Benchmark for Na2Ti6O13 (C2/m)

Band gap
- calculated, PBE: 3.00 eV
- calculated, PBEsol+DMFT at 600 K, paramagnetic, on the r2SCAN structure: 4.40 eV
- calculated, vdW-DF2: 2.81 eV
- calculated, HSE06: 4.70 eV
- calculated, PBE0: 5.47 eV
- calculated, rev-vdW-DF2: 3.02 eV
- calculated, RPBE: 2.95 eV
- calculated, revPBE+D3: 3.06 eV
- calculated, LDA: 3.11 eV
- calculated, PBEsol: 3.07 eV
- calculated, LAK, on the r2SCAN structure: 3.58 eV
- calculated, r2SCAN+rVV10: 3.48 eV
- calculated, r2SCAN with its own U and V, on the r2SCAN structure: 4.89 eV
- calculated, revPBE: 2.97 eV
- measured: 3.5 eV (powder)

Volume
- calculated, LDA: 11.72 Å³/atom
- calculated, rev-vdW-DF2: 12.27 Å³/atom
- calculated, PBE: 12.49 Å³/atom
- calculated, MS2: 12.18 Å³/atom
- calculated, PBEsol: 12.1 Å³/atom
- calculated, optB88-vdW: 12.31 Å³/atom
- calculated, AM05: 12.17 Å³/atom
- calculated, BLYP: 12.8 Å³/atom
- calculated, r2SCAN0: 11.96 Å³/atom
- calculated, r2SCAN: 12.18 Å³/atom
- calculated, r2SCAN+D3: 12.05 Å³/atom
- calculated, HSE06: 12.12 Å³/atom
- calculated, PBE0: 12.11 Å³/atom
- calculated, vdW-DF-cx: 12.18 Å³/atom
- measured: 12.20 Å³/atom (diffraction)

Formation energy
- calculated, PBE+D3: -2.915 eV/atom
- calculated, revTPSS: -2.921 eV/atom
- calculated, vdW-DF-cx: -3.018 eV/atom
- calculated, revPBE: -2.76 eV/atom
- calculated, BLYP: -3.043 eV/atom
- calculated, RPBE: -2.75 eV/atom
- calculated, r2SCANh: -3.191 eV/atom
- calculated, r2SCAN: -3.157 eV/atom
- calculated, PBE: -2.904 eV/atom
- calculated, PBEsol: -2.977 eV/atom
- calculated, HSE06: -3.036 eV/atom
- calculated, LDA: -3.213 eV/atom
- calculated, SCAN: -3.202 eV/atom
- calculated, HSEsol: -3.114 eV/atom
- measured: -6320 kJ/mol, or -3.12 eV/atom (formation enthalpy, powder, 298.15 K, hydrofluoric acid solution calorimetry)